crystal, space group, system, method, remark, result, measured
Na2YSbTe4, P2/m, -, DFT (LDA), -, heat of formation -0.9 eV per atom, -
Cu2PdCoSc4, R-3m, -, r²SCAN + SOC, -, orbital magnetic moment of cobalt with spins along c 0.047 μB; orbital moment μ_L of Co for spins parallel to the a axis 0.048 μB, -
B2 FeRh, Pm-3m, -, DFT-r2SCAN, -, crystallographic density D_x 9.84 g/cm3; decomposition energy ΔE_d (compound minus competing phases) -33 meV atom⁻¹; E_coh per atom 5.29 eV per atom; D(E_F) 0.86 per eV per atom, -
CdVO3, Pnma, at 300 K, r²SCAN+U, -, v_median of heat carriers along the axis of smallest κ 1.6 km/s; median phonon scattering time for heat-carrying modes in the direction of poorest heat conduction 10 ps, -
Zn2Mg2SeTe3, P-4m2, "[100], [001] shear strain component = +2.25%", DFT-PBEsol, -, "lowest Γ-point phonon frequency excluding acoustic modes (imaginary reported as negative) 36.79 cm-1; orientationally averaged electronic relative permittivity ε_r,∞ 6.876; static refractive index n(0) averaged over directions 2.622", -
ordered W0.5Mo0.5Se2, P-6m2, "Mo-on-W antisite defect, under the most favorable growth conditions for the defect", r²SCAN+rVV10 with HSE06 band edges, -, formation energy in the 0 charge state with the Fermi level at the valence band maximum -0.06 eV, -
Zr2Te, C2/m, -, r²SCAN+rVV10, -, bulk modulus K 74 GPa, -
Sc6SiP2Te3, C2/m, -, DFT-r2SCAN, -, interband ε_2 at 0.5 eV 2.1; interband ε_2 at 0.75 eV 2.4; interband ε_2 at 1 eV 4.4; interband ε_2 at 1.25 eV 7.1; interband ε_2 at 1.5 eV 10; interband ε_2 at 2 eV 12, -
Mg2HgS3, Fdd2, "Hg on S's site, site 16b at 0.01 0.42 0.88", r²SCAN with HSE06 band edges, -, (0/−2) transition level above the valence band 2.56 eV; (0/−2) transition level below the conduction band 0.18 eV, -
PbSnAu6Rb2, R3m, -, PET-OMat-S (machine-learned potential), -, atomic volume 30 Å3/atom, -
Sr2Ca(BO3)2, C2/m, electrons, HSE06 + SOC, -, peak relaxation-time-normalized power factor at 300 K 3.2 ×10¹⁰ W/(m K² s); peak relaxation-time-normalized power factor at 600 K 8.9 ×10¹⁰ W/(m K² s); peak relaxation-time-normalized power factor at 900 K 16 ×10¹⁰ W/(m K² s), -
AuPt6Fe2, C2/m, -, r²SCAN + SOC, -, MAE/V 3.05 MJ/m³; MCA energy 1.3 meV per magnetic atom; anisotropy field 10 T; magnetic hardness parameter κ 2.65; theoretical maximum energy product 109 kJ/m³; μ₀M_spin 0.74 T, -
TiNiY2O6, P21/c, -, r²SCAN+U and HSE06, -, clamped-ion dielectric permittivity ε(∞) 4.62; ionic dielectric constant 17.9; index of refraction 2.15; n_max − n_min 0.047; reflectivity below the band gap 0.133; electronic polarizability 14.7 Å³ per formula unit, -
Ni(001) on MgAl2O4(001) (spinel structure), -, -, r²SCAN+rVV10, -, interface spacing 2.15 Å, -
SnPd, Pnma, -, DFT-r2SCAN, -, atomic volume 19 Å3/atom, volume = 18.74 Å³/atom (diffraction)
a-(SiO2)0.78(CaO)0.22, -, -, r²SCAN+rVV10, a learned potential made the glass, dens. 2.497 g/cm3; E-modulus 67.130 GPa; mean cation coordination number 4.417; mean bond length 1.856 Å; energy of formation ΔE_f -3.062 eV per atom, -
SrNi5, Cmcm, (530) surface, DFT-r2SCAN, -, surface formation energy 1.4 J/m2, -
Ag2CdSiTe3Se, Cm, -, r²SCAN+rVV10, -, crystallographic density D_x 5.76 g/cm3; decomposition energy ΔE_d (compound minus competing phases) 41 meV atom⁻¹; E_coh per atom 3.05 eV per atom, -
V7Ge, Pm-3, -, RPA@r²SCAN, -, heat of formation -0.2 eV per atom, -
InDySe2, R-3m, -, PBEsol+SOC, -, magnetic moment per atom 1.2 μB per atom, -
Bi2SnIn2Ca, Pmc21, -, r²SCAN+rVV10, -, N(E_F) including spin-orbit coupling 0.42 per eV per atom, -
SrSb, P-62m, -, DFT-r2SCAN, without scattering by electrons, "r2SCAN-BTE κ_l ∥ a at 300 K 2.45 W m-1 K-1; r2SCAN lattice thermal conductivity κ_L in the b direction at 300 K from the phonon Boltzmann equation 2.45 W m-1 K-1; r2SCAN BTE lattice thermal conductivity along c at 300 K 2.74 W m-1 K-1; lattice contribution to the thermal conductivity at 300 K (directional average, single isotope per element, r2SCAN + BTE) 2.55 W m-1 K-1; r2SCAN Boltzmann-transport lattice thermal conductivity κ_l along the best-conducting direction at 300 K 2.74 W m-1 K-1", -
SiSSe, Cmmm, -, r²SCAN+D3(BJ), without LO-TO splitting, highest-frequency Γ mode without LO–TO splitting 600 cm-1, -
Ca8Mo7O28(BO3), P1, -, r²SCAN+U, -, crystallographic density D_x 4.04 g/cm3; decomposition energy ΔE_d (compound minus competing phases) 43 meV atom⁻¹, -